fcc platinum, (001)-plane biaxial strain: -1.5%; PBE; D(E) averaged from about 0.2 eV below to about 0.2 eV above E_F 1.849 states/eV per atom; average electron speed at the Fermi level 4.079 10⁵ m/s; unscreened plasma energy averaged over polarisation directions 8.639 eV; Drude ħω_p (ab-plane component) 8.667 eV; Drude plasma energy ħω_p along the c axis 8.582 eV; product of resistivity and electron mean free path, averaged over directions 3.576 10⁻¹⁶ Ω m²; vs experimental value: unstrained Pt (Fm-3m): plasma energy 5.15 eV (Drude fit by eye to infrared optical constants), plasma energy 5.1 eV, plasma energy 6.6 eV (300 K, infrared Drude fit)
Sc₂BC₂ (No. 139); WC; D(E) averaged from about 0.2 eV below to about 0.2 eV above E_F 0.368 states/eV per atom
Nb (Im-3m), at 2 GPa; r²SCAN; D(E) averaged from about 0.2 eV below to about 0.2 eV above E_F 1.463 states/eV per atom; average electron speed at the Fermi level 5.828 10⁵ m/s
niobium monoselenide (No. 221); PBEsol; D(E) averaged from about 0.2 eV below to about 0.2 eV above E_F 0.553 states/eV per atom; Voigt–Reuss–Hill shear modulus 52.29 GPa; aggregate Young's modulus Y (VRH) 138.9 GPa; elastic tensor component C11 334.8 GPa; elastic tensor component C12 34.66 GPa; elastic tensor component C44 20.97 GPa